Calculated properties

CaSc$_2$Au$_3$ (P4/mmm, no. 123) | GGA-PBEsol | lowest zone-center optical phonon frequency (negative if imaginary): 49.25 cm⁻¹ | ab-plane electron-phonon resistivity at room temperature: 20.06 μΩ·cm | ρ$_{ph}$(300 K) along c: 44.76 μΩ·cm | dimensionless electron–phonon coupling λ$_{el}$-ph: 0.456 | average distance an electron travels between collisions at room temperature: 5.484 nm
Zn2WO4 (C2/c), W on Zn's site, in the growth that favours it most | r2SCAN with HSE06 band edges | defect formation energy at the valence band maximum (q = -4): 9.47 eV
YAg5Al2 (Immm) | r²SCAN | Y 4d partial density of states at the Fermi level per eV per Y atom: 0.93 | Ag 4d partial density of states at the Fermi level per eV per Ag atom: 0.064 | Al 3p partial density of states at the Fermi level per eV per Al atom: 0.52
calcium metatantalate (Imm2, no. 44) | MACE-MPA-0 (machine-learned potential) | formation energy from the elements: -3.13 eV atom⁻¹
Sr$_2$InBi$_4$ (I4/mmm, no. 139) | r2SCAN+rVV10 | unscreened Drude plasma energy: 5.77 eV | minimum principal-axis bare plasma energy ħω_p,min: 2.54 eV | lowest plasmon energy ħω_pl: 11.21 eV | −ε$_1$/ε$_2$ at 633 nm: 1.0 | solar absorptivity of the opaque material: 27 % | T$_{lum}$ (film thickness 10 nm): 35 %
CsNaZn2P2 (P-3m1) | vdW-DF | average electron effective mass: 0.12 m_e
Ag2TiF7 (C2/c) | r²SCAN | m$_e$* along a: 13 m_e
B2 CoGa (Pm-3m), at 3 GPa | PET-OMAD-S (machine-learned potential) | V/N: 11.3 Å^3/atom; vs expt.: CoGa (Pm-3m) at ambient pressure: volume = 11.98 Å³/atom (diffraction)
Ca$_3$Cu$_2$Zn$_7$ (R-3m, no. 166) | r²SCAN | energy width ΔE of the hyperbolic window: 0.00 eV | ⟨ε$_2$^inter⟩ (800–2500 nm): 45
Co$_5$NiPt$_6$ (Immm, no. 71) | r2SCAN with spin–orbit coupling | Ni orbital moment for magnetization along the b axis: 0.064 Bohr magnetons
Mg$_2$CdZn$_3$O$_6$ (P3m1, no. 156) | LDA | formation energy from the elements: -2.04 eV atom⁻¹
KH$_4$C$_2$PO$_6$ (P2$_1$, no. 4) | HSE | calculated band gap: 7.08 eV
Sc$_2$TiSiC (P4/mmm, no. 123) | GGA-PBEsol | density of states N(E) averaged over approximately E$_F$ ± 0.2 eV: 0.636 states/eV per atom | VRH shear modulus G: 95.16 GPa | Young's modulus E in the Hill approximation: 229.9 GPa | elastic stiffness coefficient c$_{11}$: 288.6 GPa | elastic stiffness coefficient c$_{12}$: 31.62 GPa | elastic stiffness coefficient c$_{13}$: 54.66 GPa
Ac$_4$RhO$_7$ (C2/m, no. 12) | r²SCAN | distance between the nearest rhodium and oxygen atoms: 2.03 Å | distance between the nearest actinium and oxygen atoms: 2.38 Å
Cs2Y2US6 (C2/m, No. 12) | r2SCAN+rVV10 | V/N: 31.2 Å^3/atom
Hf$_5$Al$_{11}$ (P4mm, no. 99) | r²SCAN | Re ε$_r$ at 633 nm wavelength: 1.7 | ε$_2$ at 633 nm: 27